{"formula": "H1 Se1 Y1", "sg": "P-6m2, #187", "case": "[11-20] axis strained uniaxially by +2.4%", "xc": "MACE-MPA-0+D3(BJ) (machine-learned potential)", "atomic volume [Å3/atom]": 16.6}
{"formula": "H6 Na2 O6 Sn1", "sg": "R-3, #148", "xc": "r2SCAN+rVV10", "atomic volume [Å3/atom]": 9.2}
{"formula": "NaSbP2S6", "sg": "R3", "xc": "r2SCANh", "calculated energy band gap [eV]": 2.34}
{"formula": "Al1 Ga2 P3", "sg": "I-4m2, #119", "xc": "LDA", "atomic volume [Å3/atom]": 19.8}
{"formula": "NdMgNi4", "sg": "F-43m", "xc": "PBE", "enthalpy of formation [eV atom⁻¹]": -0.32}
{"formula": "Cu1 La1 O1 S1", "sg": "P4/nmm, #129", "experiment": "density = 6.14 g/cm³ (measured density)", "xc": "r2SCAN", "theoretical density [g cm⁻³]": 6.15, "energy relative to the most stable decomposition products [meV per atom]": -21, "cohesive energy [eV atom⁻¹]": 5.67}
{"formula": "Mo1 Ta1 W2", "sg": "P4/mmm, #123", "xc": "PBEsol", "theoretical density [g cm⁻³]": 16.73, "avg. NN distance rNN [angstrom]": 2.749, "unit-cell parameter a [angstrom]": 4.488, "unit cell dimension c [angstrom]": 3.177, "average Mo-site bond length (8 nearest neighbors) [angstrom]": 2.749}
{"formula": "Bi1 O2 Y2", "sg": "I4/mmm, #139", "xc": "r2SCAN", "lowest plasma energy Ep over electric-field directions [eV]": 0.27, "integrated solar absorptance A_sol of an optically flat surface [%]": 46, "localized surface plasmon resonance quality factor −ε1/ε2 at 633 nm": 0.00, "reflectivity R(λ = 633 nm) [%]": 65, "visible light transmittance of a film 10 nm thick [%]": 95, "variation of reflectance R with polarisation at 633 nm [points]": 64}
{"formula": "B1 K1 Na2 P2", "sg": "I4/mmm, #139", "xc": "r2SCANh", "atomic volume [Å3/atom]": 25.7}
{"formula": "Ca3 Ga7 Zn4", "sg": "Immm, #71", "xc": "r2SCAN", "net spin moment [μB per atom]": 0.00}
{"formula": "Ge6 Ir1 Y2", "sg": "Amm2, #38", "xc": "r2SCAN", "theoretical density [g cm⁻³]": 7.42, "cohesive energy [eV atom⁻¹]": 4.81, "DOS(EF) [per eV per atom]": 0.39}
{"formula": "Co2 Cr1(110) surface", "sg": "I4/mmm, #139", "case": "10.4 Å thick layer", "xc": "MEAM (force field)", "γ_surf [J m-2]": 1.93}
{"formula": "Sr4OsO6Cl", "sg": "P-1", "xc": "r2SCAN+rVV10", "atomic volume [Å3/atom]": 17.9}
{"formula": "Ba1 Mg2 Sb2", "sg": "P-3m1, #164", "experiment": "volume = 31.92 Å³/atom (diffraction)", "xc": "LDA", "atomic volume [Å3/atom]": 30.6}
{"formula": "Ag2 K1 Sb1", "sg": "Cmcm, #63", "xc": "PBEsol", "net spin moment [μB per atom]": 0.00}
{"formula": "Br2 C1 Y2", "sg": "R-3m, #166", "xc": "HSE06", "calculated energy band gap [eV]": 1.58}